{"compound": "NiCu2GeTe4", "space_group": "I-42m, #121", "method": "r2SCAN+rVV10", "density of states at the Fermi level with spin-orbit coupling [per eV per atom]": 0.56}
{"compound": "MnMg3O4", "space_group": "Pmmm, #47", "system": "-1.6% (010) biaxial strain", "method": "rigid-ion Morse (force field)", "volume per atom [Å³ per atom]": 10}
{"compound": "C12H15BN2", "space_group": "P2_1/m, #11", "method": "r2SCAN+rVV10", "mass per unit volume [g/cm^3]": 1.24}
{"compound": "theta-Al2O3", "system": "+1% (001) biaxial strain", "method": "HSE06+BSE", "electron–hole binding energy of the lowest direct excitonic state [eV]": 0.531, "excitation energy of the lowest-lying bright excitonic state [eV]": 6.137, "n at 589 nm including e–h interaction": 1.768, "observed": "unstrained Al2O3 (R-3c): exciton binding 0.13 eV (from a model of the critical points, by vacuum ultraviolet spectroscopy); unstrained Al2O3 (corundum): refractive index 1.768 (white sapphire)"}
{"compound": "Pd2BiLiO4", "space_group": "P4/nmm, #129", "method": "r2SCAN", "Bi 6s orbital occupancy per atom": 1.7, "centre of gravity of the occupied Bi 6s states with respect to the top of the valence band [eV]": -9.60, "Bi 6p orbital occupancy per atom": 1.6, "centre of gravity of the occupied Bi 6p states with respect to the top of the valence band [eV]": -4.30, "Pd 4d orbital occupancy per atom": 8.5, "centre of gravity of the occupied Pd 4d states with respect to the top of the valence band [eV]": -2.73}
{"compound": "MnMoTa4", "space_group": "P4/mmm, #123", "method": "r2SCAN", "unscreened Drude plasma energy [eV]": 5.82, "lowest unscreened intraband plasma energy over electric-field directions [eV]": 4.03, "lowest plasmon frequency [eV]": 22.30, "solar absorptance of an opaque sample [%]": 38, "luminous transmittance of a 10 nm thick film [%]": 15, "hyperbolic bandwidth [eV]": 0.00}
{"compound": "Mo3Zr", "space_group": "P4/mmm, #123", "method": "r2SCAN", "Vzz at the Zr nucleus [×10²¹ V/m²]": 0.49, "zirconium electric field gradient (EFG) asymmetry parameter": 0.00, "absolute value of eQV_zz/h at the zirconium nucleus [MHz]": 2.07, "highest-frequency Zr NQR line [MHz]": 0.620}
{"compound": "CoH6C4O6", "space_group": "P21/c", "method": "r2SCAN+rVV10", "largest site-resolved magnetic moment [Bohr magnetons]": 2.56, "magnetisation μ0M [T]": 0.00, "ferromagnetic stabilization energy relative to the lowest competing magnetic order [meV per magnetic atom]": -11}
{"compound": "Al4CO4", "space_group": "Cmc2_1, #36", "system": "(001)-plane biaxial strain: +2%, cell clamped out of plane", "method": "HSE06", "theoretical band gap [eV]": 5.0}
{"compound": "Pd12HfLa3", "space_group": "P4/mmm, #123", "method": "r2SCAN", "incompressibility [GPa]": 131}
{"compound": "Zr3AlN2", "space_group": "P6_3/mmc, #194", "method": "r2SCAN", "formation energy from the elements [eV per atom]": -1.4}
{"compound": "Sr4Ca3Sn3N2", "space_group": "Cmmm", "method": "r2SCAN", "density of states at the Fermi level with spin-orbit coupling [per eV per atom]": 0.11}
{"compound": "AlZn3", "space_group": "C2/m, #12", "system": "(010)-plane biaxial strain: +2%, cell clamped out of plane", "method": "optB88-vdW", "electronic density of states near the Fermi level (within about 0.2 eV) [states/eV per atom]": 0.302, "⟨vF⟩ [10⁵ m/s]": 13.62}
{"compound": "VTl2RbCl6", "space_group": "R-3, #148", "method": "r2SCAN+U+rVV10", "electron density-of-states effective mass [mₑ]": 4.0, "conduction-band effective DOS at room temperature [per cm³]": 2e+20, "splitting between the lowest CB and the next like-spin CB [eV]": 1.55, "energy offset to the CBM of the other spin channel [eV]": 1.22, "valence-band hole effective mass [mₑ]": 5.1, "m*_DOS,h [mₑ]": 7.5}
{"compound": "Ba3InSe4Br", "space_group": "I4/mcm", "system": "F on Se's site", "method": "r2SCAN+rVV10 with HSE06 band edges", "remark": "further charges may be stable", "0–0 transition energy for hole capture starting from charge state -1 [eV]": 1.77, "relaxation energy E_rel (hole capture, initial charge -1) [eV]": 0.83, "mean phonon energy ħω for hole capture at q = -1 [meV]": 17, "lower bound on the HR factor for hole capture at charge -1": 48.4, "classical NMP hole-capture barrier (initial charge state -1) [eV]": 0.27, "peak photon energy emitted if hole capture by the -1 charge state is radiative [eV]": 0.95}
{"compound": "FeCuY2O6", "space_group": "P2_1/c, #14", "method": "r2SCAN+U", "formation energy from the elements [eV per atom]": -2.6}